Crystal	Space group	System	experimental value	Theory	Remark	Result
BeSnSb2	I-42d	at 300 K	-	r²SCAN+rVV10	-	κ_lat 20 W/m·K; k_L (no isotope scattering) 21 W/m·K; phonon thermal conductivity for a grain size of 100 nm 5.8 W/m·K; lattice component of thermal diffusivity 15 mm²/s; constant-volume volumetric heat capacity ρc_v 1.34 MJ/(m³ K); heat-capacity-weighted anharmonic linewidth (% of frequency) 0.45
marcasite-type FeSe2	Pnnm	O on Se's site	-	r²SCAN with HSE06 band edges	further charges may be stable	no. of unpaired e⁻ (charge +2) 2; no. of unpaired e⁻ (charge -1) 1; no. of unpaired e⁻ (charge -2) 0.00
La2Pt4AgZn3 intermetallic	P-4m2	-	-	r2SCAN	-	spectral reflectance R(λ) at 450 nm 45 %; spectral reflectance R(λ) at 550 nm 49 %; spectral reflectance R(λ) at 633 nm 58 %; spectral reflectance R(λ) at 650 nm 58 %
Ca2RuIrGaSi	Pmm2	+2.25% shear strain between [010] and [100]	-	HSE06	-	min. optical phonon freq. at Γ (imag. as negative) 131.0 cm⁻¹
strontium chromium ruthenium oxide Sr6Cr2RuO12	P-1	-	-	r²SCAN+U	-	C44 78.0 GPa; C55 90.2 GPa; C66 74.2 GPa; C14 -1.2 GPa; C15 -1.1 GPa; C16 0.4 GPa
Mn2Fe2Ru intermetallic	C2/m	-	-	r2SCAN	-	highest spin moment in any atom-centred sphere 3.49 Bohr magnetons
GaTeS3	P21/c	-	-	r²SCAN+rVV10 shifted to the HSE06 gap	-	calculated excess of the optical onset over the energy gap 0.02 eV; E_onset (direct absorption, α = 10/μm) 0.69 eV; ideal solar conversion efficiency of a 0.5 micron thick PV cell without phonon-assisted absorption 22.3 %
Ba2LaZn2TaO8	P4/mmm	hole-type charge carriers	-	HSE06+SOC	-	thermoelectric power (TEP) at 600 K with doping of 1e+18 per cubic centimetre 607 μV K⁻¹; thermoelectric power (TEP) at 600 K with doping of 1e+19 per cubic centimetre 409 μV K⁻¹; thermoelectric power (TEP) at 600 K with doping of 1e+20 per cubic centimetre 217 μV K⁻¹; thermoelectric power (TEP) at 600 K with doping of 1e+21 per cubic centimetre 55 μV K⁻¹
Zr4GeC2Sb	P-6m2	-	-	r2SCAN	-	band center ε_2p − E_F of occupied C states -3.37 eV; Sb 5s electron count per atom (filled states) 1.6; band center ε_5s − E_F of occupied Sb states -10.04 eV; Sb 5p electron count per atom (filled states) 3.5; band center ε_5p − E_F of occupied Sb states -3.58 eV
CrAsO4	Pnma	-	-	r²SCAN+U	-	averaged Cr self-IFC 354 N/m; averaged As self-IFC 741 N/m; averaged O self-IFC 289 N/m
gallium(III) iodate	P63	-	-	HSE06	-	ε_∞ 3.63; refractive index 1.90; birefringence 0.105; reflectance in the transparent region below the gap 0.097; electronic polarisability 21.4 Å³ per formula unit
C6H12O4	P2/c	-	volume = 8.41 Å³/atom (208 K, diffraction)	r²SCAN+rVV10	-	volume 7.8 Å³/atom
La3Mg2Zn9 intermetallic	Immm	-	-	r2SCAN	-	first-neighbor distance r(Zn–Zn) 2.53 angstrom; Mg–Zn nearest-neighbor distance 2.74 angstrom; La–Zn nearest-neighbor distance 3.16 angstrom
palladium gold germanide Pd6Au5Ge	Immm	-	-	r2SCAN	-	spectral reflectance R(λ) at 450 nm 53 %; spectral reflectance R(λ) at 550 nm 59 %; spectral reflectance R(λ) at 633 nm 63 %; spectral reflectance R(λ) at 650 nm 63 %
gold antimonide Au2Sb3	R-3m	(10-11) surface	-	r²SCAN+D4	-	surface formation energy 0.53 J/m2
Ag2B2Se3S	C2	electron carriers	-	r²SCAN+SOC	-	maximum S²σ/τ at 300 K for abs(S) ≥ 100 μV/K 2.3 ×10¹⁰ W/(m K² s); maximum S²σ/τ at 600 K for abs(S) ≥ 100 μV/K 8.0 ×10¹⁰ W/(m K² s)